Compound & Space group & Case & Method & Remark & Result & expt. \\
\hline
tetragonal calcium beryllium germanide CaBe$_{2}$Ge$_{2}$ & P4/nmm & - & r2SCAN meta-GGA & - & free-carrier plasma frequency 5.38 eV; r.m.s. Fermi speed 11.6 ×10⁵ m/s; figure of merit ρ$_{0λ}$ 21.4 ×10⁻¹⁶ Ω m²; minimum plasma energy ħω_p 1.82 eV; Drude plasma energy (maximum over directions) 6.46 eV; ρλ product along the best axis 15.1 ×10⁻¹⁶ Ω m² & - \\
ZrTiCo2 & P4/mmm & - & r2SCAN meta-GGA & - & magnetization M 0.5 μB per atom & - \\
Lu2GeI2 & R-3m & - & r2SCAN+rVV10 & - & energy above the convex hull 0.0 meV atom⁻¹; cohesive energy 4.55 eV atom⁻¹; ρ 7.34 g cm⁻³; energy of formation including the spin-orbit interaction -1.311 eV atom⁻¹ & - \\
orthorhombic lead yttrium copper sulfide PbYCuS$_{3}$ & Pnma & - & r2SCAN meta-GGA & - & elastic stiffness constant C$_{44}$ 34.9 GPa; elastic stiffness constant C$_{55}$ 21.0 GPa; elastic stiffness constant C$_{66}$ 32.0 GPa & - \\
orthorhombic Sc$_{2}$PaIO$_{8}$ & Cmmm & - & r2SCAN shifted to the HSE06 gap + SOC & - & refractive index for 589 nm light polarised parallel to the a-axis 2.44; refractive index along the b axis at 589 nm 2.22; index of refraction along c at a wavelength of 589 nm 2.46 & - \\
tetragonal calcium manganese carbide CaMnC & P4/nmm & - & r2SCAN+rVV10 & - & magnetization M 0.0 μB per atom & - \\
B1 MgO & - & V$_{\mathrm{Mg}}$–Li$_{\mathrm{Mg}}$ complex & HSE06 hybrid DFT & - & E(0/1−) - E$_{VBM}$ 1.27 eV; E$_{CBM}$ - E(0/1−) 5.27 eV; E(1−/2−) - E$_{VBM}$ 1.34 eV; E$_{CBM}$ - E(1−/2−) 5.21 eV; E(2−/3−) - E$_{VBM}$ 1.74 eV; E$_{CBM}$ - E(2−/3−) 4.80 eV & - \\
tetragonal intermetallic BaMg$_{12}$ & I4/mmm & - & r2SCAN meta-GGA & - & compression modulus 34 GPa & - \\
monoclinic intermetallic La$_{4}$IrAu$_{2}$ & C2/m & - & r2SCAN meta-GGA & - & density of states at the Fermi energy 0.88 per eV per atom & - \\
orthorhombic intermetallic MoPt$_{3}$ & Pmmm & - & DFT (PBEsol) & - & lowest zone-center optical phonon frequency (negative if imaginary) 89.34 cm^-1 & - \\
orthorhombic cesium platinum selenide Cs$_{2}$Pt$_{3}$Se$_{4}$ & Fmmm & - & r2SCAN+rVV10 & - & m*$_{h}$,b 0.68 mₑ; m*$_{h}$,∥c 0.85 mₑ; m$_{h}$* (∥ a) 1.8 mₑ & - \\
TiZrNi2 & Amm2 & on the lattice of ScZrNi2 & r2SCAN meta-GGA & - & mean NN distance 2.592 angstrom; average nearest-neighbor distance at the 7-coordinate Ti site 2.682 angstrom & - \\
triclinic RuP$_{3}$O$_{9}$ & P$\bar{1}$ & - & r2SCAN meta-GGA & - & elastic stiffness constant C$_{45}$ 1.6 GPa; elastic stiffness constant C$_{46}$ -2.2 GPa; elastic stiffness constant C$_{56}$ -7.3 GPa & - \\
C16H11N5S2 & P-1 & - & r2SCAN+rVV10 & - & H–N nearest-neighbor distance 1.03 angstrom; C–H nearest-neighbor distance 1.08 angstrom; distance between nearest nitrogen atoms 1.27 angstrom; C–N nearest-neighbor distance 1.32 angstrom; distance between nearest carbon atoms 1.36 angstrom; C–S nearest-neighbor distance 1.70 angstrom & - \\
tetragonal barium iron niobium oxide Ba$_{2}$FeNbO$_{6}$ & P4/mmm & V$_{\mathrm{Fe}}^{0}$, supercell size: 40 atoms & optB88-vdW & not the ground state & DOS within ~0.4 eV of E$_{F}$ 0.123 states/eV per atom; spin polarization near E$_{F}$ -24.71 %; M$_{tot}$ per cell 10.1 μ_B; maximum site-projected spin moment 2.847 μ_B & - \\
tetragonal lanthanum lutetium sulfide LaLuS$_{2}$ & P4/mmm & - & HISS & - & lowest zone-center optical phonon frequency (negative if imaginary) 77.81 cm^-1 & - \\
ScInF₄ & C2/c, #15 & H interstitial (Hᵢ) & r2SCAN with HSE06 band edges & - & number of unpaired electrons per defect of charge +1 0.00; number of unpaired electrons per defect of charge 0 1; number of unpaired electrons per defect of charge -1 0.00 & - \\
monoclinic cesium praseodymium promethium sulfide Cs$_{3}$Pr$_{2}$PmS$_{6}$ & C2/m & Mn$_{\mathrm{Pm}}$ & DD-RSH-CAM & 4f levels left out & E(3+/0) - E$_{VBM}$ 0.78 eV; E$_{CBM}$ - E(3+/0) 2.93 eV; E(0/1−) - E$_{VBM}$ 0.79 eV; E$_{CBM}$ - E(0/1−) 2.92 eV & - \\
CCl4 & P21/c & - & r2SCAN+rVV10 & - & elastic stiffness constant C$_{44}$ 6.3 GPa; elastic stiffness constant C$_{55}$ 4.5 GPa; elastic stiffness constant C$_{66}$ 6.1 GPa; elastic stiffness constant C$_{15}$ 2.6 GPa; elastic stiffness constant C$_{25}$ -1.5 GPa; elastic stiffness constant C$_{35}$ -0.2 GPa & - \\
cubic palladium tin antimonide PdSnSb & F$\bar{4}$3m & - & r2SCAN meta-GGA & - & electronic density of states N(E$_{F}$) with SO coupling 0.57 per eV per atom & - \\
monoclinic lanthanum palladium scandium oxide La$_{2}$PdScO$_{6}$ & C2/m & - & r2SCAN meta-GGA & - & m$_{h}$* normal to the bc plane 4.6 mₑ; m*$_{h}$,∥c 16 mₑ; m*$_{h}$,b 16 mₑ & - \\
TiNbCP & P-3m1 & - & r2SCAN meta-GGA & - & volume-normalized absorption cross section of a small nanosphere in water (400–700 nm) 12 μm²/μm³; volume-normalized absorption cross section of a small nanosphere in water (700–1350 nm) 4.7 μm²/μm³ & - \\
Ti2Ir & I4/mcm & - & PET-MAD-S 1.6 (machine-learned potential) & doubtful: the cell is unstable against strain in DFT & compression modulus 144 GPa & - \\
monoclinic BiSb$_{3}$Te$_{6}$ & Pm & sheet, 2 monolayers & rev-vdW-DF2 & doubtful & cleaving energy 0.3 J/m^2 & - \\
hexagonal silver scandium oxide AgScO$_{2}$ & P6$_{3}$/mmc & - & r2SCAN meta-GGA & - & Ag 4d orbital occupancy per atom 9.7; centroid of the occupied Ag 4d PDOS (E$_{VBM}$ = 0) -2.81 eV; Sc 3d orbital occupancy per atom 1.2; centroid of the occupied Sc 3d PDOS (E$_{VBM}$ = 0) -3.23 eV; O 2p orbital occupancy per atom 5.0; centroid of the occupied O 2p PDOS (E$_{VBM}$ = 0) -2.88 eV & - \\
cubic manganese titanium fluoride MnTiF$_{6}$ & Fm$\bar{3}$m & biaxially strained by -0.5% in the (111) plane & DD-r2SCANH & - & maximum site-projected spin moment 4.681 μ_B & - \\
monoclinic Zn$_{2}$GeSiN$_{4}$ & P2$_{1}$ & Co$_{\mathrm{Zn}}$, Wyckoff position 2a at (0.08, 0, 0.37), chemical potentials set by the host's decomposition phases & r2SCAN with HSE06 band edges & - & defect formation energy ΔH$_{D}$,q (q = +3, E$_{F}$ = E$_{V}$) 0.87 eV; defect formation energy ΔH$_{D}$,q (q = +2, E$_{F}$ = E$_{V}$) 0.66 eV; defect formation energy ΔH$_{D}$,q (q = +1, E$_{F}$ = E$_{V}$) 0.54 eV; defect formation energy ΔH$_{D}$,q (q = 0, E$_{F}$ = E$_{V}$) 1.71 eV; defect formation energy ΔH$_{D}$,q (q = -1, E$_{F}$ = E$_{V}$) 5.73 eV & - \\
orthorhombic zirconium gold sulfide Zr$_{3}$AuS & Cmcm & - & r2SCAN meta-GGA & - & sulfur electric field gradient (V$_{zz}$) 1.19 ×10²¹ V/m²; S-site field-gradient asymmetry parameter 0.32; magnitude of the S quadrupole coupling constant 1.99 MHz; highest nuclear quadrupole resonance frequency of sulfur 1.01 MHz & - \\
Sr2AlGeP & P21/m & B on Ge's site, in the growth that favours it most & r2SCAN+rVV10 with HSE06 band edges & - & formation energy with the Fermi level at midgap 2.65 eV & - \\
orthorhombic intermetallic NbRh$_{3}$Zn$_{2}$ & Cmmm & - & r2SCAN meta-GGA & - & interband imaginary permittivity ε″ at 0.5 eV 50; interband imaginary permittivity ε″ at 0.75 eV 41; interband imaginary permittivity ε″ at 1 eV 31; interband imaginary permittivity ε″ at 1.25 eV 24; interband imaginary permittivity ε″ at 1.5 eV 22; interband imaginary permittivity ε″ at 2 eV 19 & - \\
Te & Pnnm & - & r2SCAN+rVV10 & - & average volume per atom 33 Å³ per atom & Te (P3121): volume 33.94 Å³/atom (diffraction) \\
tetragonal niobium arsenide NbAs & I4$_{1}$md & - & HSE06 + SOC & - & intrinsic σ/τ at 300 K 16 ×10¹⁸ per Ω m s; intrinsic σ/τ at 600 K 31 ×10¹⁸ per Ω m s; intrinsic σ/τ at 900 K 46 ×10¹⁸ per Ω m s & - \\